Calculations on body-centered cubic Li with r²SCAN+rVV10 yield an isotropic shear modulus of 4.55 GPa, an isotropic Young's modulus of 12.2 GPa, an isotropic Poisson's ratio of 0.344, an elastic constant C11 of 14.4 GPa, an elastic constant C12 of 12.5 GPa and an elastic constant C13 of 12.5 GPa. Experimentally, it has a shear modulus of 4.22 GPa, a Young's modulus of 11.47 GPa, a Poisson's ratio of 0.359 (bcc), a C11 of 13.5 GPa (cubic, single crystal, 298 K, adiabatic) and a C12 of 11.7 GPa.

Calculations on rhombohedral YNiPd2Ga4 (R-3m) with DFT-r2SCAN yield a field gradient Vzz (Y) of 1.80 ×10²¹ V/m², a field gradient's asymmetry (Y) of 0.00, a field gradient Vzz (Pd) of -1.27 ×10²¹ V/m², a field gradient's asymmetry (Pd) of 0.00, a quadrupole coupling size (Pd) of 20.3 MHz and a highest NQR line (Pd) of 6.09 MHz.

With PBEsol+DMFT, we obtain for orthorhombic Ti2Cl3Br3 (Amm2) (-1.5% equibiaxial strain in (010)) a largest lasting moment of a d shell in the paramagnet of 0.450 μB, a largest instantaneous moment of a d shell of 1.416 μB and a mass enhancement of the quasiparticles of 1.503.

Calculations on tetragonal TiSn2O6 (P42/mnm) with r²SCAN+U+rVV10 yield a formation energy of -2.40 eV/atom.

With PBE0, we obtain for monoclinic Sc2InBN4 (Pm) a theoretical band gap of 2.79 eV.

Calculations on triclinic Ag2InScSe3S (P1) with DFT (LDA) yield a volume of 24.6 Å³/atom.

Calculations on tetragonal Li2AcBSe4 (I-42m) with DFT-HSE06 yield a theoretical band gap of 2.18 eV.

Calculations on CsTm(SeO3)Cl2 (P21/c) with DFT-r2SCAN (remark: 4f levels left out) yield a theoretical least direct gap of 5.01 eV.

Calculations on the tetragonal Ba2CaO2F2 (1 0 1) surface (I4/mmm) (terminated by a half layer of CaO, with F beneath, from the bulk band edges) with DFT-r2SCAN yield a surface ionization energy of 3.70 eV.

With HSE06+SOC, we obtain for CB electrons in huntite-type YSc3(BO3)4 (remark: The electrons are so heavy that they may hop rather than move in bands, which the calculation assumes) a Seebeck coefficient at 900 K (doping 1e+18 per cm³) of -837 μV/K, a Seebeck coefficient at 900 K (doping 1e+19 per cm³) of -639 μV/K, a Seebeck coefficient at 900 K (doping 1e+20 per cm³) of -440 μV/K and a Seebeck coefficient at 900 K (doping 1e+21 per cm³) of -239 μV/K.

With a dielectric-dependent hybrid+SOC, we obtain for YScO3/AgTaO3 on LaAl0.25Ga0.75O3(001) (remark: this method failed a lab check: barrier for electrons) an electron barrier from the first layer into the second of -2.911 eV.

Calculations on SrZnIn (Pnma) with DFT-r2SCAN yield a resistivity times mean free path along worst axis of 27.4 ×10⁻¹⁶ Ω m².